At the DFT-r2SCAN level, Pd2Au (Immm, No. 71) shows a resistivity–mean free path product along the worst axis of 9.81 ×10⁻¹⁶ Ω m² and a current spin polarization of 5 %.
According to r²SCAN+rVV10, FrYbCdTe3 (Cmcm, No. 63) has an average volume of francium atoms by Bader partitioning of 43.8 Å3, an average volume of ytterbium atoms by Bader partitioning of 16.9 Å3, an average volume of cadmium atoms by Bader partitioning of 22.3 Å3 and an average volume of tellurium atoms by Bader partitioning of 47.1 Å3.
At the r²SCAN+rVV10 level, CuIn2Se4 (I-4) shows a bare Drude plasma energy of 2.59 eV, a lowest plasmon energy ħω_pl of 1.24 eV, a photon-energy span of the clear window above the plasmon of 0.00 eV, a solar energy absorption of an opaque layer of 71 %, a luminous transmittance of a 10 nm thick film of 82 % and a width of the energy range where the principal components of Re ε differ in sign of 0.00 eV.
At the r²SCAN with HSE06 band edges level, Li vacancy in NaLi3SiO4 (I41/a) (site 16f at 0.0 0.39 0.32, in the growth that favours it most) (remark: further charges may be stable) shows a defect formation energy at mid-gap of 0.29 eV.
According to r²SCAN+rVV10, C16H10AgClN4O6 (P-1) has a formation enthalpy of -0.05 eV per atom.
At the r²SCAN+rVV10 level, Rb2BaNpSe4 (P2/m, No. 10) shows an average volume of rubidium atoms by Bader partitioning of 30.0 Å3, an average volume of barium atoms by Bader partitioning of 27.7 Å3, an average volume of neptunium atoms by Bader partitioning of 21.4 Å3 and an average volume of selenium atoms by Bader partitioning of 41.2 Å3.
At the DFT-r2SCAN level, LiGaSi (F-43m) (remark: signs depend on the cell's orientation) shows a piezoelectric polarisation per unit strain, e14 of 0.13 C/m2.
According to DFT-HSE06, N_O (next to 1 Mn) in Sr4RuMnO8 (Cmmm, No. 65) (1/16 substitution) (remark: not the ground state; doubtful) has a degree of spin polarisation around E_F of -29.93 %.
At the DFT-r2SCAN level, Cu5Zn (Cmmm, No. 65) (remark: metallic, and in good metals electrons carry most of the heat) shows a B/G ratio of 2.90, a longitudinal sound velocity of 4.98 km s⁻¹, a transverse sound velocity of 2.42 km s⁻¹, an average sound speed v_avg of 2.72 km s⁻¹, a Debye characteristic temperature of 356 K and an amorphous limit of the lattice thermal conductivity of 1.1 W m-1 K-1.
According to DFT-r2SCAN, Sr2NBr (R-3m, No. 166) (temperature: 300 K) has a frequency below which phonons contribute 50% of κ_L of 68 cm-1 and a frequency below which phonons contribute 90% of κ_L of 133 cm-1.
At the DFT-PBEsol level, Au3Sn (Fm-3m, No. 225) shows a cell volume per atom of 18.7 Å^3/atom.
According to r²SCAN with HSE06 band edges, Be_B in Ca5(BO3)3F (Cm, No. 8) (4b site (0.42, 0.3, 0.05)) has a number of unpaired electrons in the 0 charge state of 1 and a number of unpaired electrons in the -1 charge state of 0.00.
According to r²SCAN+rVV10, antiperovskite Ca3SnO has a cell volume per atom of 22.1 Å^3/atom. Measurements on it find a volume of 22.59 Å³/atom (diffraction).
According to DFT-r2SCAN, Sc2RhIrIn4 (Amm2) has a Re ε_r at 633 nm wavelength of 4.1 and an ε″(633 nm) of 24.
According to PBEsol+DMFT, ZrRuCo4 (F-43m) (+2% biaxial strain in the (001) plane, other dimensions held) has a largest long-lived d-shell local moment in the paramagnetic state of 0.630 μB, a largest instantaneous d-shell magnetic moment of 1.577 μB and a ratio of the quasiparticle effective mass to the band mass of 1.844.
At the DFT-PBEsol level, FrAg4Br5 (Immm, No. 71) shows a cell volume per atom of 27.9 Å^3/atom.
According to DFT-r2SCAN, Cr4GeAsN2 (P-6m2, No. 187) has an average volume of chromium atoms by Bader partitioning of 9.2 Å3, an average volume of germanium atoms by Bader partitioning of 19.7 Å3, an average volume of arsenic atoms by Bader partitioning of 18.4 Å3 and an average volume of nitrogen atoms by Bader partitioning of 10.3 Å3.
According to r²SCAN+U, RaCe2VO5 (Immm, No. 71) has an E_above_hull of 9 meV/atom and a density of 7.55 g/cm³.
At the r²SCAN shifted to the HSE06 gap level, Sr2SnO2Se2 (C2/m, No. 12) shows an optical absorption edge at 1 μm⁻¹ (direct transitions only) of 3.11 eV, a calculated absorption onset energy minus bandgap of 0.38 eV, an optical absorption edge at 10 μm⁻¹ (direct transitions only) of 3.49 eV, an α_dir(589 nm) of 0.00 per μm and an ideal PCE at 0.5 μm absorber thickness (direct transitions only) of 3.7 %.
At the DFT-r2SCAN level, Ti4Au2CN (P-3m1) shows a partial DOS of Ti 3d states at E_F per eV and Ti atom of 0.82, a partial DOS of Au 5d states at E_F per eV and Au atom of 0.089, a partial DOS of C 2p states at E_F per eV and C atom of 0.077 and a partial DOS of N 2p states at E_F per eV and N atom of 0.048.
At the r²SCAN+U level, BaMn(PO4)2 (P-3, No. 147) shows a magnetic moment per atom of 0.25 μB per atom.
According to DFT-r2SCAN, Zr4Nb2Al3C3 (C2/c, No. 15) has a Fermi-level density of states of 0.35 per eV per atom.
At the DFT-r2SCAN level, Y3MgCu8 (R3m, No. 160) shows a Re ε_r at 633 nm wavelength of -7.6 and an ε″(633 nm) of 15.
At the r²SCAN+rVV10 level, Cu(100) deposited on LaRu2(100) shows a work of separation per unit area of 2.79 J/m2, a closest atomic contact across the interface of 2.42 angstrom and a Φ(Cu) − Φ(LaRu2) of 0.77 eV.